At the DFT-PBEsol level, chalcopyrite CuBSe2 (space group I-42d, No. 122) (ε_[110] = -3%, uniaxial) shows a calculated band gap of 1.5 eV.
At the TASK level, SrCaS6 (space group P-4, No. 81) shows a calculated band gap of 2.3 eV.
According to DFT-HSE06, C13H15NO4S (space group P21) has a calculated band gap of 4.4 eV.
At the PBEsol0 level, AlSiP (space group R3m, No. 160) ((11-20) plane strained biaxially by +2.25%) shows a calculated band gap of 2.2 eV.
According to DFT-HSE06, Pb3Sn3S4Se2 (space group P3m1, No. 156) (under uniaxial strain of -3% in the [11-20] direction, other dimensions fixed) has a calculated band gap of 0.2 eV.
According to DFT-HSE06, the Hf4NiGe4(110) surface (space group C2/m, No. 12) (6.9 Å thick) has a calculated band gap of 0.0 eV.
At the r2SCAN+rVV10 level, CsPaSe3 (space group Pm-3m) shows a calculated band gap of 1.1 eV.
According to DFT-PBEsol, Li2SrO2 (space group P-3m1) has a calculated band gap of 4.2 eV.
At the DFT-PBEsol level, Rb2YScSe4 (space group P2/m, No. 10) (ε_[001] = +2.4%, uniaxial) shows a calculated band gap of 1.4 eV.
According to HSEsol, Ca2CdZn2Te5 (space group I-4m2, No. 119) has a calculated band gap of 2.1 eV.
At the DFT-PBEsol level, Ba2Au (space group P-3m1, No. 164) ([11-20]–[0001] shear strain: +3%) shows a calculated band gap of 0.0 eV.
According to r2SCAN+rVV10, MnAsSe4 (space group C2/m, No. 12) has a calculated band gap of 0.0 eV.
At the DFT-HSE06 level, Li2CdTe2 (space group P21/m) (at 1 GPa) shows a calculated band gap of 1.5 eV.
According to DFT-PBEsol, Mg2Pb3S3Se2 (space group Imm2, No. 44) (at 4 GPa) has a calculated band gap of 0.4 eV.
At the rev-vdW-DF2 level, Bi3Se4 (space group R-3m, No. 166) shows a calculated band gap of 0.0 eV.
According to DFT-HSE06, SrRu2O8 (space group I-4, No. 82) has a calculated band gap of 1.2 eV.
At the DFT-HSE06 level, CeAsSb (space group P4/nmm, No. 129) (same cell size and shape as UAsSb) shows a calculated band gap of 0.0 eV.
At the DFT-HSE06 level, CsBaSi2NH6F22 (space group P1, No. 1) shows a calculated band gap of 6.9 eV.
According to DFT-r2SCAN, Pd3Cd (space group I4/mmm) has a calculated band gap of 0.0 eV.
At the DFT-HSE06 level, Y2Ag3Pt3P2 (space group Fmm2, No. 42) shows a calculated band gap of 0.0 eV.
At the PBEsol+D3(BJ) level, LiGaC (space group F-43m, No. 216) shows a calculated band gap of 0.9 eV.
Experimentally, Sb2SeS2 (alloy, Pnma) has a band gap of 1.42 eV (film, optical transmission). According to GW (G0W0 from r2SCAN), Sb2SeS2 (space group Pnma, No. 62) (start: r²SCAN) has a calculated band gap of 0.3 eV.
At the DFT-HSE06 level, TlHP2O6 (space group P-1, No. 2) shows a calculated band gap of 5.6 eV.
At the r2SCAN+U level, K2CuOsO6 (space group I4/mmm) shows a calculated band gap of 1.1 eV.
At the DFT-r2SCAN level, LaHf4N6 (space group Cmcm, No. 63) shows a calculated band gap of 0.0 eV.
According to r2SCAN+U, ScHfWO6 (space group P42nm) has a calculated band gap of 2.0 eV.
According to DFT-HSE06, Li3Ca2RuO6 (space group C2/m) has a calculated band gap of 3.0 eV.
At the HISS level, the RbCuCl3(100) surface (space group I4/mmm, No. 139) (13.6 Å thick) shows a calculated band gap of 0.5 eV.
At the DFT-HSE06 level, spinel CaY2S4 shows a calculated band gap of 3.5 eV.
At the r2SCAN+rVV10 level, the double perovskite Y2CoMnO6(010) surface (8.3 Å thick) shows a calculated band gap of 0.0 eV.
According to r2SCANh, HfCrRuAl (space group F-43m, No. 216) ((111) plane strained biaxially by +0.8%) has a calculated band gap of 0.6 eV.
When LiCu3TiS4 (P-43m) is measured, the band gap is 2.23 eV (powder, diffuse reflectance). At the r2SCAN0 level, LiCu3TiS4 (space group P-43m, No. 215) (at the r2SCAN geometry) shows a calculated band gap of 3.4 eV.